- cubic perovskite strontium ferrate(IV), spins parallel: LDA computed band gap Eg 0.00 eV; vs experiment: SrFeO3 (Pm-3m): band gap 0.0 eV (film, ellipsometry)
- methane (CH4) (space group I-43m, No. 217), at 0.5 GPa: HSE06+D3 electron effective mass m* 0.64 m₀
- YAcNpO6 (space group P-31c): HSE06 computed Eg (direct) 3.98 eV
- scandium oxychloride (ScOCl) (space group Pmmn, No. 59), O antisite on the Cl site: DD-RSH-CAM E(+/0) - E_VBM 2.04 eV, donor ionization energy (+/0) 5.80 eV, acceptor ionization energy (0/-) 3.20 eV, E_CBM - E(0/-) 4.65 eV
- CaSF (space group Cmce, No. 64), at 300 K: r²SCAN phonon frequency below which 50% of the heat is carried 85 cm^-1, phonon frequency below which 90% of the heat is carried 200 cm^-1
- Ce2Co3P2N2 (space group Cmcm, No. 63): r2SCAN+rVV10 theoretical density 7.57 g/cm³, decomposition energy ΔEd (compound minus competing phases) 53 meV atom⁻¹, crystal binding energy relative to isolated atoms 5.61 eV per atom, N(EF) 0.83 per eV per atom
- Zr3Ga3Al (space group C2/m, No. 12): r²SCAN computed band gap Eg 0.00 eV
- La2SiTe (space group R-3m, No. 166): r2SCAN+rVV10 elastic modulus c11 98.0 GPa, elastic modulus c12 30.6 GPa, elastic modulus c13 41.1 GPa, elastic modulus c33 88.5 GPa, elastic modulus c44 46.6 GPa, elastic modulus c14 18.3 GPa